First-principles data

With MACE-MPA-0+D3(BJ) (machine-learned potential), we obtain for a 2D form of GaSBr (Pmn2$_1$) (1L) a cleavage energy of 0.27 J m⁻².
With r2SCAN+rVV10, we obtain for MgBaSbF (P4/nmm) (temperature: 600 K) a lattice thermal conductivity κ$_L$ in the a direction of 2.4 W/mK, a b-direction phonon thermal conductivity k$_{ph}$ of 2.4 W/mK and a κ$_{ph}$ ∥ c of 1.5 W/mK.
Calculations on a thin film exposing the (110) face of CuCo$_4$ (~12 Å thick ({210} of the parent cubic lattice)) with HSE06 yield a calculated band gap of 0.00 eV.
With r2SCAN+SOC, we obtain for GaZn$_2$Cu$_4$Mg (P4/mmm) a volume of 13.1 A^3/atom.
Calculations on Nb$_2$ZrHfGe$_2$ (I4mm) with r2SCAN yield a lowest ω$_{opt}$(Γ) (< 0 if imaginary) of 102.6 cm^-1.
With r2SCAN, we obtain for Al2SiO5 (Pnnm) a heat of formation of -3.21 eV per atom. In experiments on it, the formation enthalpy is -2592 kJ/mol (298 K, NIST-JANAF thermochemical tables).
With r2SCAN, we obtain for Ca$_3$(SO$_4$)$_3$·2H$_2$O (C2) an average QTAIM atomic volume of Ca of 11.9 Å^3, an average QTAIM atomic volume of H of 1.9 Å^3, an average QTAIM atomic volume of S of 3.4 Å^3 and an average QTAIM atomic volume of O of 15.0 Å^3.
With HSE06 + spin-orbit coupling, we obtain for the interface of Zn$_{0.875}$Hg$_{0.125}$Se with GaSb$_{0.3125}$As$_{0.6875}$ on GaAs(110) a valence band discontinuity ΔE$_v$ (positive if higher in Zn0.875Hg0.125Se) of -1.178 eV, a calculated bandgap of Zn0.875Hg0.125Se of 1.851 eV and a calculated bandgap of GaSb0.3125As0.6875 of 0.940 eV.
Calculations on RhCoV$_2$ (P4/mmm) with r2SCAN yield an imaginary part of the interband dielectric function at 0.5 eV of 70, an imaginary part of the interband dielectric function at 0.75 eV of 41, an imaginary part of the interband dielectric function at 1 eV of 35, an imaginary part of the interband dielectric function at 1.25 eV of 33, an imaginary part of the interband dielectric function at 1.5 eV of 40 and an imaginary part of the interband dielectric function at 2 eV of 33.
Calculations on NbLi$_3$O$_4$ (Pmn2$_1$) with r2SCAN yield a 44 component of the elastic stiffness tensor in Voigt notation of 38.4 GPa, a 55 component of the elastic stiffness tensor in Voigt notation of 44.4 GPa and a 66 component of the elastic stiffness tensor in Voigt notation of 32.8 GPa.
With r2SCAN, we obtain for TiFeAl (Pnma) a 3d-projected local density of states at the Fermi level per eV per titanium atom of 0.50, a 3d-projected local density of states at the Fermi level per eV per iron atom of 0.59 and a 3p-projected local density of states at the Fermi level per eV per aluminum atom of 0.13.
With Boltzmann equation in the hybrid HSE06, with Mg's mass set to 58.7, we obtain for MgNiO2 (P4/mmm) (temperature: 300, grain: 20, mass of: Mg, mass: 58.7) a phonon ⟨Γ/ω⟩ at 300 K (HSE06, BTE, modified mass for one element) of 1.64 %, a relative coherence contribution to the lattice thermal conductivity at 300 K (BTE, HSE06, mass of one element modified) of 0.68 %, a four-phonon scattering fraction for heat-carrying phonons at 300 K (BTE, HSE06, one element's mass changed) of 7.2 % and a phonon mean free path at 50% cumulative lattice thermal conductivity at 300 K (BTE, HSE06, one element's mass changed) of 228.7 nm.
With r2SCAN with HSE06 band edges, we obtain for a Mo-on-vanadium substitution in V$_3$Sr$_5$O$_{12}$F (P6$_3$/m) a spectral width of the emission at T = 300 K (h⁺ capture, initial q = 0) of 0.78 eV.
With r2SCAN+rVV10, we obtain for RbAgThS3 (Cmcm) a m*$_h$,a of 0.94 mₑ, a hole eff. mass (c direction) of 2.0 mₑ and a hole effective mass along b of 7.4 mₑ.
Calculations on Mg$_4$Rb$_3$CsP$_4$ (I4mm) with LDA (remark: doubtful: it includes the strain energy of another functional's geometry) yield a mixing enthalpy with respect to P4/nmm CsMgP and P4/nmm RbMgP of 3.056 meV/atom.
With r2SCAN, we obtain for V6WMn2 (C2/m) a 3d orbital population per V atom (occupied states) of 4.0, a V 3d-band center vs. E$_F$ (occupied states) of -1.62 eV, a 5d orbital population per W atom (occupied states) of 5.1, a W 5d-band center vs. E$_F$ (occupied states) of -2.79 eV, a 3d orbital population per Mn atom (occupied states) of 6.0 and a Mn 3d-band center vs. E$_F$ (occupied states) of -1.92 eV.